According to HSE06, TeO2 in Pnma has a calculated band-gap energy of 4.3 eV. When TeO2 (amorphous) is measured, the optical gap is 3.37 eV. According to r2SCAN, the (001) face of CaO₆PdPt₂ in Cmmm, #65 (outermost layer a half-occupied layer of Pt₂O₂, subsurface CaPdO₄) has a mean in-plane tensile surface stress of 0.2 N/m. According to PBEsol, Al₂CO in I4̄2d, #122 (+2% strain applied along the [100] axis) has an E(ε) − E(0) of 1.177 meV/atom and a tension-positive uniaxial stress of 1.793 GPa. At the r2SCAN level, Ga₂MnTi₆ in P6̄2m, #189 shows a mean Bader basin volume V_Bader of Ti of 12.9 Å^3, a mean Bader basin volume V_Bader of Mn of 21.8 Å^3 and a mean Bader basin volume V_Bader of Ga of 23.4 Å^3. According to MACE-MPA-0 (machine-learned potential), Hg at the Cd position (site 1 of 2) in ordered Cd₀.₅Zn₀.₅S in Cm, #8 (1/8 substitution) has a substitution energy of 1.0 eV. At the r2SCAN+U level, NiO₄W in P2/c, #13 shows a largest atom-resolved magnetic moment of 1.70 μB, a magnetisation μ_0M of 0.00 T and an energy of the lowest non-ferromagnetic order relative to the ferromagnetic state of -7.7 meV per magnetic atom. In experiments on it, the ordered moment is 2.25 μB (for Ni, by neutron diffraction, on a single crystal). At the r2SCAN level, F₆LiNaSn in P3̄1c, #163 shows a mean Bader effective charge Q_B of Na of 0.92 e, a mean Bader effective charge Q_B of Li of 0.92 e, a mean Bader effective charge Q_B of Sn of 2.83 e and a mean Bader effective charge Q_B of F of -0.78 e. According to MS1, NpSn₃ in P4/mmm, #123 has a calculated band-gap energy of 0.0 eV. Measurements on NpSn3 (Pm-3m) find a band gap of 0 eV (a metal, no gap). At the HSE06 level, a silicon–carbon divacancy in 3C-CSi in F4̄3m, #216 (remark: v_Si can rearrange into a lower defect) shows a binding energy E_b (E_F at midgap, positive if bound) of 2.96 eV, a binding energy E_b (E_F at the CBM, positive if bound) of 3.57 eV and a binding energy E_b (neutral defects, positive if bound) of 4.29 eV. According to r2SCAN+rVV10, Ga₂Mg₂SSe₄ in P3̄m1, #164 has an rms displacement of Mg along c at 298 K of 0.117 Å, a 298 K rms displacement ⟨u_⊥c²⟩^(1/2) of magnesium atoms of 0.118 Å, an rms displacement of Ga along c at 298 K of 0.109 Å, a 298 K rms displacement ⟨u_⊥c²⟩^(1/2) of gallium atoms of 0.103 Å, an rms displacement of Se along c at 298 K of 0.105 Å and a 298 K rms displacement ⟨u_⊥c²⟩^(1/2) of selenium atoms of 0.105 Å. At the HSE06+D3(BJ) level, C₁₄H₁₆Cu₂N₈S₄ in P1̄, #2 shows a net magnetic moment μ of 0.0 μ_B/atom. According to r2SCAN, Bi₃GaPd₁₂ in P4/mmm, #123 has a ρλ figure of merit along the worst transport axis of 32.9 ×10⁻¹⁶ Ω m². According to PBEsol, Ba2Bi2O5 in P21/c has an average volume per atom of 18 Å^3/atom. At the r2SCAN+rVV10 level, Fm-3m Ca(111) on Ia-3 Lu2O3(110) (remark: this method failed a lab check: work of separation) shows an ideal work of separation of 1.20 J/m^2. At the r2SCAN + SOC level, F₆GeK₂ in P3̄m1, #164 shows a valence-band spin splitting of 0.00 meV, an α (VB spin splitting) of 0.00 eV Å, a SOC-induced conduction-band spin splitting of 0.00 meV and a spin-splitting parameter α of the conduction band of 0.00 eV Å. According to HSE06, Li₃PSe₄ in P4̄3m, #215 has a calculated band-gap energy of 3.0 eV.